Simulation summary

HSE06 hybrid DFT predicts that arsenic on the holmium site (As_Ho) in zircon-type holmium arsenate (remark: further charges may be stable; 4f levels left out) has a transition level above valence band (+2/+1) of 0.63 eV, a transition level below conduction band (+2/+1) of 5.44 eV, a transition level above valence band (+1/0) of 0.87 eV and a transition level below conduction band (+1/0) of 5.21 eV.
PBE0 predicts that the fluorine–oxygen complex (F_O–O_i) in ordered Hf0.5Zr0.5O2 [Pc] (compositionally ordered alloy) (remark: the host may rearrange around F_O–O_i(-3)) has a binding energy (positive if they attract) (F_O(-1) + O_i(-2) → F_O–O_i(-3)) of 1.10 eV.
GGA-PBEsol gives MnTlAsI6 [P312] a volume of 38 Å³/atom.
r2SCAN meta-GGA gives Hg3K2F8 [C2/m] a theoretical least direct gap of 2.54 eV and a theoretical band gap with spin-orbit coupling of 2.35 eV.
HSE06 hybrid DFT predicts that hole transport in rock-salt dysprosium antimonide has a Seebeck coefficient at 900 K (doping 1e+18 per cm³) of -12 μV/K, a Seebeck coefficient at 900 K (doping 1e+19 per cm³) of -12 μV/K, a Seebeck coefficient at 900 K (doping 1e+20 per cm³) of -10 μV/K and a Seebeck coefficient at 900 K (doping 1e+21 per cm³) of 12 μV/K.
r2SCAN meta-GGA gives stannite SnCdCu2Te4 a lowest optical phonon at the zone centre (negative if imaginary) of 44.07 cm⁻¹.
r2SCAN meta-GGA gives La4SiN2 [Cmcm] an interband ε2 (0.5 eV) of 31, an interband ε2 (0.75 eV) of 19, an interband ε2 (1 eV) of 14, an interband ε2 (1.25 eV) of 16, an interband ε2 (1.5 eV) of 17 and an interband ε2 (2 eV) of 10.
r2SCAN meta-GGA gives Ta3Sb [P4/mmm] a volume of 19 Å³/atom. When Ta3Sb (Pm-3n) is measured, the volume is 18.24 Å³/atom (diffraction).
HSE06 hybrid DFT predicts that CdPaF6 [Fm-3m] has a theoretical band gap of 2.8 eV.
DD-RSH-CAM predicts that substitutional arsenic on the tungsten site (As_W) in 2H-tungsten diselenide (remark: further charges may be stable) has a zero phonon line (electron capture at charge 0) of 0.94 eV, a relaxation energy (electron capture at charge 0) of 0.02 eV, an emission peak if radiative (electron capture at charge 0) of 0.91 eV and an emission width at 300 K (electron capture at charge 0) of 0.08 eV.
r2SCAN+rVV10 gives AgFrCl3 [Pm-3m] a formation energy of -1.4 eV/atom.
r2SCAN+rVV10 gives C9H10ClNO [P-1] a distance to the next valence band of 0.00 eV.